Compound, Space group, System, Theory, Result, observed
CrAu5, Cmmm, -, r²SCAN, energy above the ground-state hull 10 meV/atom; cohesive energy per atom 3.49 eV atom⁻¹; N(EF) 0.25 per eV per atom; bare Sommerfeld coefficient 3.48 mJ/(mol K²); density ρ 16.69 g/cm3; heat of formation with spin-orbit effects included -0.064 eV atom⁻¹, -
CrPo2, "Pnnm, orthorhombic", -, r2SCAN+rVV10, energy above the ground-state hull 57 meV/atom; cohesive energy per atom 2.98 eV atom⁻¹; N(EF) 0.56 per eV per atom; bare Sommerfeld coefficient 3.93 mJ/(mol K²); density ρ 9.01 g/cm3; heat of formation with spin-orbit effects included -0.039 eV atom⁻¹, -
GaPt2Ca5, "I4/mcm, tetragonal", -, r²SCAN, energy above the ground-state hull 1 meV/atom; cohesive energy per atom 3.84 eV atom⁻¹; N(EF) 0.25 per eV per atom; bare Sommerfeld coefficient 4.72 mJ/(mol K²); density ρ 5.15 g/cm3; heat of formation with spin-orbit effects included -0.730 eV atom⁻¹, -
NbCo2Al, Fm-3m, on the lattice of NbIr2Al, PBEsol+DMFT, Sommerfeld coefficient γ 43.76 mJ/(mol K²), -
PuWB3, P21/m, -, r²SCAN, energy above the ground-state hull 0.0 meV/atom; cohesive energy per atom 6.48 eV atom⁻¹; N(EF) 0.41 per eV per atom; bare Sommerfeld coefficient 4.80 mJ/(mol K²); density ρ 13.35 g/cm3; heat of formation with spin-orbit effects included -0.538 eV atom⁻¹, -
Fe2La, "Fd-3m, cubic", -, PBEsol+DMFT, Sommerfeld coefficient γ 59.07 mJ/(mol K²), -
Ni2VSi2, "I4/mmm, tetragonal", using the TaNi2Si2 cell parameters, PBEsol+DMFT, Sommerfeld coefficient γ 11.970 mJ/(mol K²), -
MnZr2Hf3, "Cmmm, orthorhombic", -, r²SCAN, energy above the ground-state hull 90 meV/atom; cohesive energy per atom 5.59 eV atom⁻¹; N(EF) 0.54 per eV per atom; bare Sommerfeld coefficient 7.62 mJ/(mol K²); density ρ 10.43 g/cm3; heat of formation with spin-orbit effects included 0.022 eV atom⁻¹, -
MnGe, P213, at 5 GPa, PBEsol+DMFT, Sommerfeld coefficient γ 23.10 mJ/(mol K²), MnGe (P213) at ambient pressure: Sommerfeld coefficient = 16 mJ/(mol K²)
Ag2SbCl8, "C2/m, monoclinic", -, r2SCAN+rVV10, energy above the ground-state hull 79 meV/atom; cohesive energy per atom 2.51 eV atom⁻¹; N(EF) 0.15 per eV per atom; bare Sommerfeld coefficient 3.8 mJ/(mol K²); density ρ 3.60 g/cm3; heat of formation with spin-orbit effects included -0.719 eV atom⁻¹, -
ZnNi7As2, "I4/mmm, tetragonal", -, r²SCAN, energy above the ground-state hull 29 meV/atom; cohesive energy per atom 4.15 eV atom⁻¹; N(EF) 0.49 per eV per atom; bare Sommerfeld coefficient 11.5 mJ/(mol K²); density ρ 8.46 g/cm3, -
NaO, "Immm, orthorhombic", -, GGA-PBEsol, lowest zone-center optical phonon frequency (negative if imaginary) 192.5 cm-1; mean coefficient of linear thermal expansion at room temperature 27.78 ×10⁻⁶ K⁻¹; macroscopic Grüneisen parameter at room temperature 1.495; Cp (300 K) 2.657 k_B per atom; 298.15 K entropy 2.875 k_B per atom, "Na2O2 (P-62m): linear thermal expansion coefficient = 29.9 10⁻⁶/K (295 to 673 K, variable-temperature powder diffraction), heat capacity = 89.2 J/(mol K) (298.15 K, evaluated compilation); Na2O2 (hexagonal, P-62m): standard entropy = 95 J/(mol K) (298 K)"